Simulation summary

Compound; Space group; Case; Method; Remark; Result; lab value
monoclinic ordered Zn0.5Cd0.5P2; #7; -; r²SCAN; doubtful; hole effective mass (harmonic mean over directions) 0.597 mₑ; -
Ta2Ir2InSb; I-42d; -; r²SCAN; -; static k value 26; -
trigonal ordered Mg0.5Zn0.5O; #156; p-type carriers; r2SCAN + SOC; -; "thermoelectric power at 300 K and a carrier density of 1e+18 cm⁻³ 677 μV/K; thermoelectric power at 300 K and a carrier density of 1e+19 cm⁻³ 480 μV/K; thermoelectric power at 300 K and a carrier density of 1e+20 cm⁻³ 288 μV/K; thermoelectric power at 300 K and a carrier density of 1e+21 cm⁻³ 117 μV/K"; -
orthorhombic PtCo5Sc6; #65; -; r²SCAN; -; magnetic moment at the Pt site 0.10 μ_B; -
trigonal ordered Mg0.2Zn0.8S; #156; interstitial hydrogen atom; HSE; -; "(+/-) thermodynamic transition level above the valence band edge 1.86 eV; (+/-) thermodynamic transition level below the conduction band edge 1.59 eV"; -
KCuIF; P3m1; -; r2SCAN+rVV10; -; "electron effective mass for density of states calculations 0.29 mₑ; N_C (300 K) 4e+18 cm⁻³; energy difference between the first and second conduction bands 1.65 eV; hole eff. mass 1.1 mₑ; hole density-of-states effective mass 3.6 mₑ; 300 K effective density of valence-band states N_V 1.7e+20 cm⁻³"; -
amorphous Hf67Al22Ti11 oxide; -; -; r2SCAN+rVV10; "a learned potential made the glass; this method failed its lab check; its conductivities tend to be low"; "κ_AF(300 K) 0.868 W/mK; 300 K thermal diffusivity 0.338 mm²/s"; -
triclinic C10H12CoN2O8P2; #2; -; r2SCAN+rVV10; -; "energy above hull (E_hull) 145 meV per atom; atomization energy per atom 5.02 eV per atom; crystallographic density D_x 1.95 g/cm3"; -
hexagonal Al5NiLa3; #189; -; r²SCAN; -; "PDOS(E_F) of lanthanum 5d orbitals per eV per atom of La 0.68; PDOS(E_F) of lanthanum 4f orbitals per eV per atom of La 0.058; PDOS(E_F) of nickel 3d orbitals per eV per atom of Ni 0.29; PDOS(E_F) of aluminum 3p orbitals per eV per atom of Al 0.37"; -
Ta5Ni4P4; I4/m; -; r²SCAN; -; bulk elastic modulus 242 GPa; -
Fe2O3(01-12) [R-3c] with a 4H SiC(11-20) overlayer; -; -; r2SCAN+rVV10; -; "work of separation (WoS) 3.33 J/m2; closest atomic contact across the interface 1.67 Å; interface dipole potential step ΔV 0.90 eV"; -
tetragonal AlGaZnTe4; #82; -; r2SCAN+rVV10; -; "V_zz(Zn) 0.25 ×10²¹ V/m²; Zn-site field-gradient asymmetry parameter 0.00; abs(C_Q) for Zn 0.736 MHz; highest-frequency Zn NQR line 0.221 MHz; V_zz(Ga) 0.21 ×10²¹ V/m²; Ga-site field-gradient asymmetry parameter 0.00"; -
tetragonal Li2O; #136; -; r²SCAN; -; mean atomic volume 9 Å³/atom; Li2O (Fm-3m): volume 8.26 Å³/atom (diffraction)
orthorhombic GaPtYCa; #38; -; r²SCAN; -; "e-ph coupling constant 0.483; electronic MFP λ_e (T = 300 K) 3.550 nm"; -
hexagonal Sn6Ni6Mg; #191; -; r²SCAN; -; "interband ε_2 at 0.5 eV 86; interband ε_2 at 0.75 eV 44; interband ε_2 at 1 eV 31; interband ε_2 at 1.25 eV 33; interband ε_2 at 1.5 eV 24; interband ε_2 at 2 eV 19"; -
triclinic SrCaVP2O8; #2; -; r2SCAN+U; -; "abs(C_Q) for Ca 2.38 MHz; highest-frequency Ca NQR line 0.506 MHz; V_zz(V) 4.00 ×10²¹ V/m²; V-site field-gradient asymmetry parameter 0.43; abs(C_Q) for V 5.02 MHz; highest-frequency V NQR line 1.06 MHz"; -
KGdHgTe3; Cmcm; -; r2SCAN+rVV10; -; "a-axis electron effective mass 0.19 mₑ; c-axis electron effective mass 0.36 mₑ; electron mass parallel to the b-axis 0.43 mₑ"; -
monoclinic SnZnCu2Te3Se; #8; -; HSE06 + SOC; -; "intrinsic S at T = 300 K along the principal axis with the smallest σ -254 μV/K; intrinsic S at T = 600 K along the principal axis with the smallest σ -151 μV/K; intrinsic S at T = 900 K along the principal axis with the smallest σ -120 μV/K"; -
monoclinic TaCuBaS4; #11; -; r2SCAN+rVV10; -; "V_zz(Ba) 4.40 ×10²¹ V/m²; Ba-site field-gradient asymmetry parameter 0.35; abs(C_Q) for Ba 25.1 MHz; highest-frequency Ba NQR line 12.8 MHz; V_zz(Cu) -2.79 ×10²¹ V/m²; Cu-site field-gradient asymmetry parameter 0.01"; -
Nb2Ni3Rh3; Pmmm; -; r²SCAN; -; density of states at the Fermi energy 0.50 per eV per atom; -
monoclinic C13H9NO2; #4; -; r2SCAN+rVV10; -; "per-atom electron population of the occupied N(2p) states 2.9; occupied N 2p band center relative to the valence band maximum -6.67 eV"; -
tetragonal BeHgTe2; #122; thallium at the mercury position; r2SCAN+rVV10, against HSE06's band edges; -; "donor ionization energy 0.93 eV; acceptor level above the VBM 1.23 eV; trap depth of the deepest defect level, relative to the nearest band edge 0.93 eV"; -
Mg2Cd2BeTe5; R3m; -; PET-OMAD-S (machine-learned potential); -; "minimum optical phonon frequency ω_min at the Γ point (imaginary modes negative) 20.24 cm-1; lattice thermal conductivity at 300 K, averaged over x, y and z 3.530 W/mK; in-plane (⊥ c) lattice thermal conductivity at 300 K 3.893 W/mK; c-axis component of the lattice thermal conductivity tensor at 300 K 2.805 W/mK; isotopically pure lattice thermal conductivity κ_pure at 300 K, averaged over x, y and z 3.603 W/mK"; -
tetragonal Ba4Se3Br; #139; -; r2SCAN+rVV10; -; "L* 34; redness (a*) -3; CIELAB b* (+ yellow, − blue) -13; C* 13"; -